Formula; Symmetry; Case; Method; Remark; Result; experiment
Ba-Au compound Ba3Au; Immm; -; DFT (PBEsol); -; "crystallographic density D_x 5.01 g/cm3; total DOS at the Fermi energy 0.97 per eV per atom"; -
CuNi2Sb2O10H4; P2_1/c; -; r2SCAN meta-GGA; -; "maximum altermagnetic spin splitting 0.19 eV; mean altermagnetic band splitting 0.031 eV; energy gain of the most stable altermagnetic configuration over the lowest non-altermagnetic one 0.8 meV per magnetic atom"; -
YSi2; P6/mmm; -; DFT (PBEsol); without LO-TO splitting; highest optical phonon frequency at Γ 418 cm⁻¹; -
ordered Zr0.5Hf0.5O2; I4_1/a; -; DFT (PBEsol); -; incompressibility 198 GPa; -
double perovskite InBa2SbO6; -; spin polarisation off; r2SCAN meta-GGA; -; volume 14.2 Å³ per atom; -
Mo2SSe3; P3m1; -; PBE0; -; "theoretical width of the largest electronic gap close to E_F 1.899 eV; theoretical occupied-unoccupied gap 1.899 eV"; -
platinum antimonide (PtSb); P6_3/mmc; lattice parameters set to NiSb values; DFT (PBEsol); -; "phonon contribution to the basal-plane electrical resistivity at room temperature 11.23 μΩ·cm; ρ_ph(300 K) along c 15.07 μΩ·cm; electron-phonon mass enhancement parameter λ 0.481; electronic mean free path ℓ at room temperature 9.438 nm"; -
Zr-Ti-Cu compound ZrTiCu; I4mm; -; r²SCAN+rVV10; -; volume 17.0 Å³ per atom; -
SrFeH8; P21/m; no spin; DFT (PBE); -; "crystallographic density D_x 3.04 g/cm3; atomisation energy per atom 2.68 eV/atom"; -
BN; F-43m; at 20 GPa; DFT (PBE); -; incompressibility 443 GPa; BN (cubic, F-43m) at ambient pressure: bulk modulus = 369 GPa
Fe9Si3O16; C2; -; r2SCAN meta-GGA; -; "crystallographic density D_x 5.03 g/cm3; signed distance to the hull of all other phases (positive above) 54 meV/atom; atomisation energy per atom 5.56 eV/atom"; -
Ru-Al compound RuAl2; Fddd; -; DFT (PBEsol); without LO-TO splitting; highest optical phonon frequency at Γ 470 cm⁻¹; -
RbCoO2; I-42d; -; r²SCAN+rVV10; -; net magnetic moment μ 0.00 μB/atom; -
Ba in a 400 nm thick Ga20In16N36 layer doped to 1 × 10¹⁷ cm⁻³; -; -; VASP (PBE); -; "E_t − E_v 0.7089 eV; open-circuit voltage (V_OC) 1.48 V; η 17.3 %"; -
zinc-blende CdSe; -; -; r2SCAN meta-GGA; -; volume 28.9 Å³ per atom; CdSe (P63mc): volume = 28.05 Å³/atom (diffraction)
beta1-AlCu3; Fm-3m; -; DFT-LDA; -; theoretical bandgap 0.00 eV; -
potassium chromium oxide (KCrO2); I-42d; -; r2SCAN meta-GGA; -; net magnetic moment μ 0.75 μB/atom; -
cubic AlLiK2F6; -; gap: HSE06; the Bethe-Salpeter equation (on r²SCAN's bands, from HSE06's gap); -; first bright exciton energy (based on the HSE06 gap) 8.88 eV; -
LiPF6; R-3; -; r²SCAN+rVV10; -; E_f -2.96 eV/atom; -
LaOs5B4; P2/m; -; DFT (PBE); -; "crystallographic density D_x 14.76 g/cm3; signed distance to the hull of all other phases (positive above) 165 meV/atom; atomisation energy per atom 7.31 eV/atom; total DOS at the Fermi energy 0.43 per eV per atom"; -
magnesium nickel oxide (Mg2Ni3O8); C2/m; spin polarisation off; r²SCAN+U; -; "crystallographic density D_x 4.40 g/cm3; total DOS at the Fermi energy 0.111 per eV per atom"; -
face-centered cubic Ru; -; -; DFT (PBEsol); -; volume 13.4 Å³ per atom; Ru (P63/mmc): volume = 13.57 Å³/atom (diffraction)
strontium calcium titanium oxide (Sr2CaTi3O9); Cmmm; -1% uniaxial deformation along [010]; DFT-LDA; -; "strain energy 1.143 meV/atom; applied uniaxial stress (σ > 0 for tension) -2.984 GPa"; -
Sn2SeS; P4/mmm; -; r²SCAN+rVV10; -; "crystallographic density D_x 5.67 g/cm3; signed distance to the hull of all other phases (positive above) 80 meV/atom; atomisation energy per atom 3.60 eV/atom; total DOS at the Fermi energy 0.02 per eV per atom"; -
cristobalite-type BPO4; I-4; +1.5% biaxial strain in the (001) plane; HSE06@PBE; -; theoretical lowest direct bandgap 9.641 eV; -
PtAu3Al8; Pm-3m; -; r2SCAN meta-GGA; -; "transparency bandwidth above the lowest plasmon energy 0.00 eV; hyperbolic bandwidth 0.00 eV; C* value in CIELAB colour space 62; L* colour parameter 86; a* 2; b* component in CIE L*a*b* color space 62"; -
Mn-Fe-Co-Ni compound MnFeCoNi; F-43m; -; r2SCAN meta-GGA; -; theoretical bandgap 0.00 eV; -
MoTi4Si2B; Fmmm; -; r2SCAN meta-GGA; -; net magnetic moment μ 0.07 μB/atom; -
rhombohedral KNbO3; R3m; -2.25% biaxial strain in the (0001) plane; DFT (PBEsol); doubtful; hole eff. mass (directional harmonic avg.) 1.430 mₑ; -
MoO2Cl2; Fmm2; -; r²SCAN+rVV10; -; "crystallographic density D_x 3.17 g/cm3; atomisation energy per atom 4.52 eV/atom"; MoO2Cl2 (phase not stated): density = 3.31 g/cm³ (290 K)
Mg3SSeTe; P3m1; -; DFT (PBE); -; effective mass of electrons 0.21 mₑ; -
Zn2CrSr2As2O2; I4/mmm; -; r2SCAN meta-GGA; -; net magnetic moment μ 0.00 μB/atom; -